DFT results

* ZrI$_{2}$Cl (space group No. 63): r2SCAN+rVV10 photon-energy span of the optically clear window above the lowest-lying plasmon mode 1.43 eV, width of the photon-energy interval showing hyperbolic behaviour 1.40 eV, CIELAB chroma 10, perceptual lightness L* 44, redness (a*) 1, b* value -10
* In$_{3}$P$_{2}$Sb (100) surface (space group No. 119), 4.3 Å thick layer: GGA-PBEsol surface ionization potential (IP) 4.75 eV
* SbS$_{2}$ClF$_{6}$ (space group No. 8): rev-vdW-DF2 computed E$_{g}$^dir 2.48 eV
* CsF$_{3}$ (space group No. 166): r2SCAN+rVV10 E$_{form}$ -1.64 eV/atom
* K$_{6}$CdTe$_{4}$ (space group No. 186): r²SCAN E$_{form}$ -1.17 eV/atom
* NbPb$_{8}$Se (space group No. 164): r²SCAN mean atomic volume 29.2 Å³/atom
* CsNa2LuF6 (space group P21): r²SCAN (remark: without LO-TO splitting) maximum zone-center phonon frequency (no LO-TO splitting) 488 1/cm
* NaCl-type RbH: HSE06@PBE computed bandgap 3.86 eV [expt.: band gap 4.91 eV (powder, optical transmission)]
* GaCl3 (space group R-3c): GGA-PBEsol mean atomic volume 20.8 Å³/atom [expt.: GaCl3 (C2/m): volume 29.31 Å³/atom (diffraction)]
* Mn2Fe4Ir3Pt3 (space group P4/mmm): GGA-PBE max. atomic moment 3.57 μ_B, volume magnetization μ$_{0M}$ 0.00 T, unsigned degree of spin polarisation at E$_{F}$ 0.0 %, energy change from FM to the most stable non-FM ordering -230 meV per magnetic atom
* Li$_{2}$O$_{2}$ (space group No. 187): HSE computed E$_{g}$^dir 4.73 eV, crystal density 2.32 g/cm3 [expt.: Li2O2 (P63/mmc): optical gap 3.0 eV (powder, 295 K, UV/Vis diffuse reflectance); Li2O2 (hexagonal, P63/mmc): density 2.363 g/cm³]
* RbCl3 (space group P4/mmm): r2SCAN+rVV10 computed E$_{g}$^dir 2.20 eV